Compound & Space group & Case & Method & Remark & Result & experiment \\
\hline
Pnma YAlO3(001) on Pm-3m LaAlO3(110) & - & - & r2SCAN+rVV10 & - & interface separation energy 3.92 J/m2; shortest distance across the interface 1.87 Å; interfacial dipole 0.481 eV & - \\
Pb₄MnSe₂Te₃ & I4mm, #107 & +2.4% biaxial strain parallel to (001), zero out-of-plane strain & HSE06 & not the ground state & magnetic moment 0.50 μ_B/atom & - \\
YAgTe₂O₈ & I4̄, #82 & - & r2SCAN & - & mean atoms-in-molecules (AIM) charge on Ag 0.81 e; mean atoms-in-molecules (AIM) charge on Y 2.36 e; mean atoms-in-molecules (AIM) charge on Te 3.22 e; mean atoms-in-molecules (AIM) charge on O -1.20 e & - \\
Sc₄Mg₃Pt intermetallic & P4/mmm, #123 & - & r2SCAN & - & d_NN(Sc–Pt) 2.86 Å; d_NN(Sc–Mg) 3.08 Å & - \\
neptunium bromide NpBr₃ & P6₃/m, #176 & - & HSE06 & - & atomic volume 30.5 Å^3/atom & volume 29.73 Å³/atom (diffraction) \\
La₂Ag₁₅In₂ intermetallic & R3̄m, #166 & - & r2SCAN & - & number of electrons in occupied 5s states per In atom 1.4; barycentre of the filled part of the In 5s band referenced to the Fermi energy -5.45 eV; number of electrons in occupied 5p states per In atom 2.5; barycentre of the filled part of the In 5p band referenced to the Fermi energy -2.99 eV & - \\
Hf₂AsN & R3m, #160 & - & r2SCAN & - & 5d-projected local density of states at the Fermi level per eV per hafnium atom 0.11; 4s-projected local density of states at the Fermi level per eV per arsenic atom 0.002; 4p-projected local density of states at the Fermi level per eV per arsenic atom 0.015; 2p-projected local density of states at the Fermi level per eV per nitrogen atom 0.023 & - \\
Hf₂SiO & P6₃/mmc, #194 & - & MS2 & - & ΔH_f -1.40 eV per atom & - \\
platinum indium antimonide Pt₁₂In₃Sb & P4/mmm, #123 & - & r2SCAN & - & ε′(633 nm) -2.0; optical dielectric constant (imaginary part, 633 nm) 40 & - \\
cesium rubidium tin fluoride CsRbSnF₄ & I4mm, #107 & - & r2SCAN+rVV10 & - & ΔH_f -2.74 eV per atom & - \\
ordered Hf₀.₅Ti₀.₅Zn & P4/mmm, #123 & - & r2SCAN & - & mean atoms-in-molecules (AIM) charge on Hf 1.07 e; mean atoms-in-molecules (AIM) charge on Ti 0.98 e; mean atoms-in-molecules (AIM) charge on Zn -1.02 e & - \\
Nb4Zn5 & I4/mmm & - & r2SCAN & - & B_0 135 GPa & - \\